| Formula | Space group | System | measured | Method | Result |
|---|---|---|---|---|---|
| titanium tantalum vanadium sulfide (TiTa2VS8) | #10 | on the lattice of HfTa2VS8 | - | PBEsol+DMFT | electronic heat capacity coefficient γ 52.01 mJ/(mol K²) |
| Pt2Cu5Ga intermetallic | #55 | - | - | DFT (r2SCAN) | energy above hull 0.0 meV/atom; cohesive energy 4.49 eV/atom; states at Fermi level 0.21 per eV per atom; unenhanced Sommerfeld coefficient 4.08 mJ/(mol K²); density 12.63 g/cm³; formation energy with spin-orbit coupling -0.273 eV/atom |
| GaTiSbO6 | P21212 | - | - | PET-MAD, harmonic, at constant volume, on a structure that the potential relaxed and DFT didn't | harmonic heat capacity at 298 K by a learned potential 164.7 J/(mol K) |
| Ba2P2O7 | #62 | - | - | DFT (r2SCAN) | vibrational entropy (50 K) 24 J/(mol K); vibrational entropy (100 K) 76 J/(mol K); vibrational entropy (200 K) 164 J/(mol K); vibrational entropy (298 K) 232 J/(mol K); vibrational entropy (600 K) 383 J/(mol K); vibrational entropy (1000 K) 512 J/(mol K) |
| rhodium tantalum silicide (Rh2TaSi) | #63 | - | - | DFT (r2SCAN) | energy above hull 44 meV/atom; cohesive energy 6.65 eV/atom; states at Fermi level 0.35 per eV per atom; unenhanced Sommerfeld coefficient 3.32 mJ/(mol K²); density 11.96 g/cm³; formation energy with spin-orbit coupling -0.769 eV/atom |
| nickel gallium phosphide (Ni3GaP3) | #44 | - | - | a learned potential, harmonic, on a structure that the potential relaxed and DFT didn't | ratio of the lowest phonon gap's upper edge to its lower (1 if there is no gap) by a learned potential 1.08; zero-point energy by a learned potential 45.9 meV per atom; vibrational entropy at 298 K by a learned potential 179.2 J/(mol K) |
| gallium telluride (Ga2Te3) | #44 | - | Ga2Te3 (F-43m): linear thermal expansion coefficient 8.3 10⁻⁶/K (300 K); Ga2Te3 (cubic zinc blende with disordered cation vacancies, F-43m): heat capacity 125.1 J/(mol K) (powder, 298 K, Tian-Calvet and relaxation calorimetry), standard entropy 214.2 J/(mol K) (powder, 298 K, integration of measured heat capacity) | PET-OMAD-S (machine-learned potential) | lowest optical phonon at the zone centre (negative if imaginary) 32.37 cm⁻¹; mean linear thermal expansion coefficient at 300 K 6.782 10⁻⁶/K; mean Grüneisen parameter at 300 K 0.405; heat capacity at constant pressure at 300 K 120.65 J/(mol K); entropy at 298.15 K 217.70 J/(mol K) |
| CaLa2N | R3m | - | - | r2SCAN+rVV10 | energy above hull 40 meV/atom; cohesive energy 4.64 eV/atom; states at Fermi level 0.30 per eV per atom; unenhanced Sommerfeld coefficient 2.84 mJ/(mol K²); density 4.61 g/cm³ |